DFT results

When ordered CaW0.5Mo0.5O3 (No. 12) is calculated with r2SCAN+U, the G is 60.3 GPa, the Young's modulus (Y) is 162 GPa, the ν is 0.34, the ρ_calc is 6.17 g/cm3, the hydrostatic bulk modulus is 173 GPa and the A^U is 2.4. We ran DFT-r2SCAN on ordered ZnTe0.5Se0.5 (No. 160) and found that its G is 27 GPa and its Young's modulus (Y) is 70 GPa. When La7Br12Cl (R-3) is calculated with r2SCAN+rVV10, the G is 14.6 GPa, the Young's modulus (Y) is 37.4 GPa, the ν is 0.28, the ρ_calc is 4.98 g/cm3, the hydrostatic bulk modulus is 28.1 GPa and the A^U is 1.6. When Cu4Ga2Zn3 (No. 123) is calculated with DFT-r2SCAN, the G is 41 GPa and the Young's modulus (Y) is 110 GPa. We ran r2SCAN+rVV10 on ordered Ca2ZnGe1.25Si0.75O7 (No. 1) and found that its G is 44 GPa and its Young's modulus (Y) is 113 GPa. We ran DFT-r2SCAN on H3O6RbSe2 (No. 19) and found that its G is 10.6 GPa, its Young's modulus (Y) is 26.8 GPa, its ν is 0.26, its ρ_calc is 3.42 g/cm3, its hydrostatic bulk modulus is 18.4 GPa and its A^U is 0.31. When Sr2AuSi3 (Fmmm) is calculated with DFT-r2SCAN, the G is 53 GPa and the Young's modulus (Y) is 126 GPa. When CsLiZrS3 (Cmcm) is calculated with DFT-r2SCAN, the G is 26.0 GPa, the Young's modulus (Y) is 63.3 GPa, the ν is 0.22, the ρ_calc is 3.67 g/cm3, the hydrostatic bulk modulus is 34.8 GPa and the A^U is 1.1. When CNbPTi (No. 187) is calculated with DFT-r2SCAN, the G is 151 GPa, the Young's modulus (Y) is 368 GPa, the ν is 0.22, the ρ_calc is 5.84 g/cm3, the hydrostatic bulk modulus is 217 GPa and the A^U is 0.28. When YAlTeO6 (P-31c) is calculated with DFT-r2SCAN, the G is 86 GPa and the Young's modulus (Y) is 220 GPa. We ran r2SCAN+rVV10 on Zn2In3Sn2N7 (P3) and found that its G is 59 GPa and its Young's modulus (Y) is 155 GPa. We ran DFT-r2SCAN on Ca7O39Si16 (No. 146) and found that its G is 34 GPa and its Young's modulus (Y) is 87 GPa. When Ta3B2 (P4/mbm) is calculated with DFT (LDA), the G is 203 GPa and the Young's modulus (Y) is 494 GPa. When AlO3Si (No. 162) is calculated with DFT-r2SCAN, the G is 96.9 GPa, the Young's modulus (Y) is 244 GPa, the ν is 0.26, the ρ_calc is 3.19 g/cm3, the hydrostatic bulk modulus is 164 GPa and the A^U is 1.1. When N2Nb3 (No. 167) is calculated with r2SCAN+rVV10, the G is 133 GPa and the Young's modulus (Y) is 345 GPa. We ran DFT-r2SCAN on GaP2S3Y6 (No. 12) and found that its G is 55.7 GPa, its Young's modulus (Y) is 137 GPa, its ν is 0.23, its ρ_calc is 4.66 g/cm3, its hydrostatic bulk modulus is 84.3 GPa and its A^U is 0.61. When GaNi6Si (No. 123) is calculated with DFT-r2SCAN, the G is 109 GPa and the Young's modulus (Y) is 281 GPa. We ran DFT-r2SCAN on PbSe4Tl2Zr (No. 15) and found that its G is 22 GPa and its Young's modulus (Y) is 56 GPa. We ran DFT-r2SCAN on lutetium disilicate (No. 14) and found that its G is 74.0 GPa, its Young's modulus (Y) is 191 GPa, its ν is 0.29, its ρ_calc is 6.30 g/cm3, its hydrostatic bulk modulus is 152 GPa and its A^U is 0.89. In the lab, Lu2Si2O7 (C2/m) shows a Young's modulus of 178 GPa. In the lab, Lu2Si2O7 (thortveitite type, monoclinic, C2/m) shows a density of 6.23 g/cm³. When GeSb4Te4 (No. 164) is calculated with r2SCAN+rVV10, the G is 25.2 GPa, the Young's modulus (Y) is 61.5 GPa, the ν is 0.22, the ρ_calc is 6.40 g/cm3, the hydrostatic bulk modulus is 33.9 GPa and the A^U is 2.5. Measurements on GeSb4Te4 (trigonal) find a density of 6.507 g/cm³ (calculated from X-ray cell). We ran r2SCAN+rVV10 on As4Mg4Th (No. 166) and found that its G is 33 GPa and its Young's modulus (Y) is 84 GPa. We ran DFT-r2SCAN on ordered TaNiIn0.5Ga0.5 (No. 115) and found that its G is 93 GPa and its Young's modulus (Y) is 235 GPa. We ran DFT-r2SCAN on GaIrMgRh (No. 216) and found that its G is 101 GPa, its Young's modulus (Y) is 257 GPa, its ν is 0.28, its ρ_calc is 11.6 g/cm3, its hydrostatic bulk modulus is 192 GPa and its A^U is 0.06. When RbY2CuS4 (Cmcm) is calculated with DFT-r2SCAN, the G is 34.6 GPa, the Young's modulus (Y) is 86.7 GPa, the ν is 0.25, the ρ_calc is 4.04 g/cm3, the hydrostatic bulk modulus is 58.1 GPa and the A^U is 0.26.